Task: estimate the r²SCAN result for tetragonal Mg$_2$SeS (space group P-4m2).
Answer: V/N 24 Å³ per atom

Task: estimate the r²SCAN result for monoclinic CsCu$_3$MnSe$_4$ (cesium copper manganese selenide) (space group P2$_1$/m).
Answer: V/N 24 Å³ per atom

Q: What does r²SCAN give for FeCo2Pd6 (space group C2/m)?
A: The V/N is 14 Å³ per atom.

Task: estimate the r²SCAN result for orthorhombic Mg$_5$Ag intermetallic (space group Amm2).
Answer: V/N 21 Å³ per atom

Task: estimate the r²SCAN result for hexagonal BaIr intermetallic (space group P6$_3$/mmc).
Answer: V/N 30 Å³ per atom

Q: What does HSE12 give for tetragonal TaNbAg intermetallic (space group P4/nmm)?
A: The V/N is 18 Å³ per atom.

Q: What does SevenNet-0 (machine-learned potential) give for tetragonal BaAg$_2$As$_2$ (barium silver arsenide) (space group I4/mmm)?
A: The V/N is 24 Å³ per atom.
In the lab, it shows a volume of 23.02 Å³/atom (295 K, diffraction).

Task: estimate the r²SCAN result for NiCm6Si2S14 (space group P3).
Answer: V/N 22 Å³ per atom

Task: estimate the r2SCAN+rVV10 result for rhombohedral Na$_2$LiBiBr$_6$ (sodium lithium bismuth bromide) (space group R3).
Answer: V/N 30 Å³ per atom

Q: What does r²SCAN give for orthorhombic HfNiGe (hafnium nickel germanide) (space group Pnma)?
A: The V/N is 15 Å³ per atom.

Q: What does PET-OMAD-S+D3(BJ) (machine-learned potential) give for trigonal Ga$_7$InSe$_6$S$_2$ (space group P3m1) (at 1 GPa)?
A: The V/N is 22 Å³ per atom.

Q: What does r2SCAN+rVV10 give for monoclinic SnSe$_5$ (tin selenide) (space group C2/m)?
A: The V/N is 25 Å³ per atom.

Task: estimate the BLYP result for SnGeSi2O8 (space group P2/m).
Answer: V/N 10 Å³ per atom

Task: estimate the r2SCAN+rVV10 result for triclinic K$_3$Ge(OH)S$_3$·H$_2$O (space group P-1).
Answer: V/N 19 Å³ per atom

Task: estimate the PET-OMAD-S (machine-learned potential) result for tetragonal MgAg$_2$Sn intermetallic (space group P4/mmm).
Answer: V/N 19 Å³ per atom

Q: What does r2SCAN+rVV10+SOC give for tetragonal BaCaF$_4$ (barium calcium fluoride) (space group I4$_1$/amd)?
A: The V/N is 16 Å³ per atom.

Q: What does r²SCAN give for hexagonal CaInGe (calcium indium germanide) (space group P-62m)?
A: The V/N is 25 Å³ per atom.

Q: What does SOGGA give for tetragonal AuGaTe$_2$ (gold gallium telluride) (space group I-42d)?
A: The V/N is 29 Å³ per atom.

Q: What does BEEF-vdW give for orthorhombic TaNbN$_2$ (tantalum niobium nitride) (space group Amm2)?
A: The V/N is 11 Å³ per atom.

Task: estimate the PET-OMat-S (machine-learned potential) result for tetragonal Ru$_3$Rh$_2$NiAl$_2$ intermetallic (space group P4/mmm).
Answer: V/N 13 Å³ per atom

Task: estimate the r2SCAN+rVV10 result for vacancy-ordered double perovskite cesium tellurium bromide.
Answer: V/N 36 Å³ per atom
As measured, it has a volume of 35.71 Å³/atom (diffraction).

Task: estimate the r²SCAN result for rhombohedral Sc$_4$NiRh$_2$Au intermetallic (space group R-3m).
Answer: V/N 17 Å³ per atom

Q: What does SevenNet-0 (machine-learned potential) give for tetragonal FeCoGa intermetallic (space group I4mm) (remark: doubtful: it relaxed to a cell whose proportions differ from the given one's by over 8%)?
A: The V/N is 12 Å³ per atom.

Q: What does MS2 give for Rb2ZrF6 (space group P-3m1)?
A: The V/N is 17 Å³ per atom.
Measurements on it find a volume of 17.60 Å³/atom (diffraction).

Task: estimate the r²SCAN result for orthorhombic Sr$_2$MnO$_3$ (strontium manganese oxide) (space group Pca2$_1$).
Answer: V/N 16 Å³ per atom

Task: estimate the r²SCAN result for D03 GaFe$_3$.
Answer: V/N 12 Å³ per atom
In experiments on GaFe3 (Pm-3m), the volume is 12.67 Å³/atom (diffraction).

Q: What does r²SCAN give for Mg3Au2Al5 (space group C2/c)?
A: The V/N is 19 Å³ per atom.

Q: What does HSE06 give for tetragonal Ta$_4$WRu intermetallic (space group P4/mmm)?
A: The V/N is 17 Å³ per atom.

Q: What does r2SCAN+rVV10 give for Na2ThUSe4 (space group P2/m)?
A: The V/N is 26 Å³ per atom.

Q: What does r²SCAN give for tetragonal Ba$_4$LaIn$_5$ intermetallic (space group P4/mmm)?
A: The V/N is 37 Å³ per atom.

Task: estimate the r²SCAN result for monoclinic La$_3$Al$_2$Si$_4$ (lanthanum aluminum silicide) (space group C2/m).
Answer: V/N 23 Å³ per atom

Task: estimate the GGA-PBEsol result for trigonal CaPtWO$_6$ (calcium platinum tungsten oxide) (space group P312).
Answer: V/N 13 Å³ per atom